Simulation summary

With r2SCAN, we obtain for TlSn(SO4)2 [R-3] an energy above hull (E$_{hull}$) of 62 meV per atom, an E$_{coh}$ of 4.22 eV/atom, a volumetric mass density of 4.76 g cm⁻³ and a heat of formation with spin-orbit effects included of -1.370 eV/atom.

Calculations on In$_{0.5625}$Ga$_{0.4375}$As$_{0.5625}$Sb$_{0.4375}$/InAs$_{1-x}$Sb$_{x}$ (x = 0.0625) grown on GaSb(001) with HSE06 + spin-orbit coupling yield a conduction band step from In$_{0.5625}$Ga$_{0.4375}$As$_{0.5625}$Sb$_{0.4375}$ to InAs$_{0.9375}$Sb$_{0.0625}$ of -0.289 eV, a valence band step from InAs$_{0.9375}$Sb$_{0.0625}$ to In$_{0.5625}$Ga$_{0.4375}$As$_{0.5625}$Sb$_{0.4375}$ of 0.253 eV, a calculated E$_{g}$(In$_{0.5625}$Ga$_{0.4375}$As$_{0.5625}$Sb$_{0.4375}$) of 0.244 eV and a calculated E$_{g}$(InAs$_{0.9375}$Sb$_{0.0625}$) of 0.208 eV.

With PBEsol, we obtain for CdTe ([110] axis strained uniaxially by +4.5%) an energy difference ΔE with respect to the unstrained lattice of 8.114 meV per atom and a tension-positive uniaxial stress of 1.687 GPa.

Calculations on FeCo3 [Imma] with r2SCAN yield a density of electronic states at ε$_{F}$ of 0.66 per eV per atom.

Calculations on Au$_{13}$Al$_{2}$ [P$\bar{1}$] with r2SCAN yield a minimum Au–Al interatomic distance of 2.63 Å and a shortest Au–Au bond length of 2.75 Å.

With r2SCAN, we obtain for MnPd5As [P4/mmm] a Mn magnetic moment of 4.26 Bohr magnetons.

With GW (G₀W₀@HSE06), we obtain for YAuSe$_{2}$ [R$\bar{3}$m] (keeping the YAuS$_{2}$ lattice) a calculated E$_{gap}$ of 2.53 eV.

Calculations on PdAgZn2 [P2/m] with r2SCAN yield a color coordinate L* of 89, a CIELAB a* of 2, a colour coordinate b* of 24 and a CIELAB chroma C* of 24.

Calculations on Ca2CuGeSi2 [Fmmm] with r2SCAN yield a 3p orbital population per Si atom (occupied states) of 3.5 and a mean energy of the filled silicon 3p states measured from the Fermi level of -3.04 eV.

Calculations on Sr$_{2}$ZnSn$_{2}$OS$_{6}$ [P$\bar{4}$2$_{1}$m] with vdW-DF-cx yield a calculated E$_{gap}$ of 1.88 eV. In the lab, Sr2ZnSn2OS6 (P-421m) shows a band gap of 3.52 eV (tetragonal).

With r2SCAN, we obtain for Hf3Ni4Bi2Sb2 [I-42m] a minimum Hf–Ni interatomic distance of 2.54 Å, a minimum Ni–Bi interatomic distance of 2.61 Å and a minimum Ni–Sb interatomic distance of 2.64 Å.

Calculations on InGaTe$_{2}$S [Cm] with LDA (remark: doubtful: it includes the strain energy of another functional's geometry) yield an E$_{f}$ of -0.33 eV/atom.

Calculations on Cu$_{2}$OSe [I$\bar{4}$2d] with PET-OMat-S (machine-learned potential) (remark: without LO-TO splitting) yield a highest-frequency Γ mode without LO–TO splitting of 441 cm^-1.

With HSE06, we obtain for α-Mg$_{2}$V$_{2}$O$_{7}$ a volume of 11.7 Å3/atom. In experiments on it, the volume is 11.74 Å³/atom (diffraction).

Calculations on ScPt$_{9}$Al$_{2}$ [P4/mmm] with r2SCAN yield a resistivity × MFP, worst axis of 17.9 ×10⁻¹⁶ Ω m².

Calculations on Sc3SiB5 [Imma] with r2SCAN yield a volumetric mass density of 3.65 g cm⁻³, an E$_{coh}$ of 6.09 eV/atom and a D(E$_{F}$) of 0.284 per eV per atom.

Calculations on Ba$_{3}$IrO$_{6}$ [Fm$\bar{3}$m] with r2SCAN yield a conduction-band density-of-states effective mass of 1.3 m0, an effective density of states in the conduction band at 300 K of 3.9e+19 cm^-3, a ΔE to next CB (same spin) of 0.45 eV, an effective mass of holes of 2.9 m0, a m$_{h}$* (DOS) of 3.5 m0 and a N$_{v}$ at 300 K of 1.6e+20 cm^-3.

With HSE06 on a learned potential's paths, we obtain for Cu migration by the interstitial mechanism in stannite Cu2CdSnS4 [I-42m] (charge: 1, path: the easiest) an E$_{m}$ of 0.16 eV.

Calculations on Au$_{2}$In [P6$_{3}$/mmc] with r2SCAN yield a mean nearest-neighbour distance of 2.807 Å, a unit cell dimension a of 4.801 Å, a cell length c of 5.752 Å and a mean bond length between the In site and its 11 nearest neighbours of 2.982 Å.

With CHGNet 0.3.0 (machine-learned potential), we obtain for Ag2Cu2AlInGa2Se4Te4 [No. 5] ((100) plane strained biaxially by -1%) an energy difference ΔE with respect to the unstrained lattice of 0.417 meV per atom and an avg. in-plane stress (+ = tension) of -0.231 GPa.

Calculations on TaNb$_{2}$P$_{3}$ [Imm2] with r2SCAN yield an E$_{f}$ of -1.08 eV/atom.

Calculations on holes in Y2SiO4(CO3) [P-1] with r²SCAN + spin-orbit coupling (remark: The holes are so heavy that they may hop rather than move in bands, which the calculation assumes) yield a thermoelectric power (TEP) at 300 K with doping of 1e+18 per cubic centimetre of 742 μV/K, a thermoelectric power (TEP) at 300 K with doping of 1e+19 per cubic centimetre of 544 μV/K, a thermoelectric power (TEP) at 300 K with doping of 1e+20 per cubic centimetre of 346 μV/K and a thermoelectric power (TEP) at 300 K with doping of 1e+21 per cubic centimetre of 152 μV/K.

Calculations on the Sb$_{\mathrm{i}}$ defect in ScSbSe$_{3}$ [P2$_{1}$/m] (at the defect's most favorable μ limit) with r²SCAN+rVV10 with HSE06 band edges (remark: further charges may be stable) yield an E$_{form}$ (E$_{F}$ at midgap) of 2.09 eV.

Calculations on Li$_{2}$Cu$_{5}$Si$_{4}$O$_{14}$ [P$\bar{1}$] with r²SCAN+U yield an EFG tensor eigenvalue V$_{zz}$ for Li of -0.087 ×10²¹ V/m², a η of the EFG at Li of 0.52, a magnitude of C$_{Q}$(Li) of 0.084 MHz and a highest Li NQR frequency of 0.044 MHz.